Computed values

Calculations on gold(I) chloride (AuCl) (No. 141) with r2SCAN+rVV10 yield an average volume per atom of 24 Å^3/atom. Calculations on BaVF<sub>4</sub> (No. 36) with DFT-r2SCAN yield an average volume per atom of 15 Å^3/atom. With DFT-r2SCAN, we obtain for Sr4NiCo2O9 (Imm2) an average volume per atom of 13 Å^3/atom. With DFT-r2SCAN, we obtain for K<sub>3</sub>BF<sub>6</sub> (No. 225) an average volume per atom of 14 Å^3/atom. With DFT-r2SCAN, we obtain for PdCuZn (No. 63) an average volume per atom of 13 Å^3/atom. With SevenNet-l3i5 (machine-learned potential), we obtain for 3C-silicon carbide (No. 216) an average volume per atom of 11 Å^3/atom. Experimentally, it has a volume of 10.35 Å³/atom (diffraction). With DFT-PBEsol, we obtain for alpha-Zr<sub>2</sub>N<sub>2</sub>S an average volume per atom of 14 Å^3/atom. When it is measured, the volume is 14.43 Å³/atom (diffraction). Calculations on RbCoOBr2 (Pbcm) with r2SCAN+rVV10 yield an average volume per atom of 25 Å^3/atom. Calculations on PaRu (No. 221) with DFT-PBE yield an average volume per atom of 20 Å^3/atom. With DFT-PBEsol, we obtain for SrAg<sub>5</sub> (No. 191) an average volume per atom of 21 Å^3/atom. As measured, SrAg5 (P6/mmm) has a volume of 21.29 Å³/atom (diffraction). Calculations on cubic perovskite cesium strontium chloride with DFT-PBEsol yield an average volume per atom of 35 Å^3/atom. Calculations on CoZrI<sub>4</sub>Br<sub>2</sub> (No. 12) with r2SCAN+U yield an average volume per atom of 41 Å^3/atom. Calculations on CdGeSeBr<sub>2</sub> (No. 63) with DFT-r2SCAN yield an average volume per atom of 30 Å^3/atom. With DFT-r2SCAN, we obtain for rock-salt titanium carbide an average volume per atom of 10 Å^3/atom. In experiments on it, the volume is 10.13 Å³/atom (diffraction). With PBE+U, we obtain for Cr4O5(OH)3 (Pm) an average volume per atom of 8 Å^3/atom. With DFT-PBEsol, we obtain for infinite-layer CaCuO<sub>2</sub> an average volume per atom of 11 Å^3/atom. With PET-OMat-S (machine-learned potential), we obtain for ScYAl<sub>2</sub>O<sub>6</sub> (No. 123) (at 20 GPa) an average volume per atom of 9 Å^3/atom. Calculations on cubic magnesium stannide (at 1.5 GPa) with DFT-PBEsol yield an average volume per atom of 25 Å^3/atom. Experimentally, Mg2Sn (Fm-3m) at ambient pressure has a volume of 25.80 Å³/atom (diffraction). Calculations on CaGeH (No. 63) with DFT-r2SCAN yield an average volume per atom of 17 Å^3/atom. With TPSS, we obtain for CaCl2-type CaBr2 (Pnnm) an average volume per atom of 34 Å^3/atom. In the lab, it shows a volume of 32.74 Å³/atom (diffraction). Calculations on FeMoCl<sub>6</sub> (No. 163) with r2SCAN+U+rVV10 yield an average volume per atom of 24 Å^3/atom. With DFT (LDA), we obtain for AuIn2 (Fm-3m) an average volume per atom of 23 Å^3/atom. In the lab, it shows a volume of 22.91 Å³/atom (diffraction). With DFT-r2SCAN, we obtain for BaSr4PbBi2 (I-4m2) an average volume per atom of 49 Å^3/atom. With DFT-r2SCAN, we obtain for ScRhH (No. 51) an average volume per atom of 12 Å^3/atom. With DFT-r2SCAN, we obtain for PbMgF<sub>4</sub> (No. 36) an average volume per atom of 14 Å^3/atom. Calculations on HInO2 (Pmn21) with WC yield an average volume per atom of 10 Å^3/atom. In the lab, it shows a volume of 9.80 Å³/atom (diffraction). Calculations on MgBe<sub>2</sub>H<sub>6</sub> (No. 22) with DFT-HSE06 yield an average volume per atom of 12 Å^3/atom. With WC, we obtain for half-Heusler TaFeSb (F-43m) an average volume per atom of 17 Å^3/atom. With DFT-r2SCAN, we obtain for TiGe<sub>3</sub> (No. 139) an average volume per atom of 17 Å^3/atom. With DFT-PBEsol, we obtain for ullmannite-type PdSbS (P213) an average volume per atom of 19 Å^3/atom. Calculations on Na3AlP2 (Ibam) with HSE06+D3 yield an average volume per atom of 20 Å^3/atom. When it is measured, the volume is 22.63 Å³/atom (diffraction). With DFT-PBE, we obtain for LuB (R-3m) an average volume per atom of 16 Å^3/atom.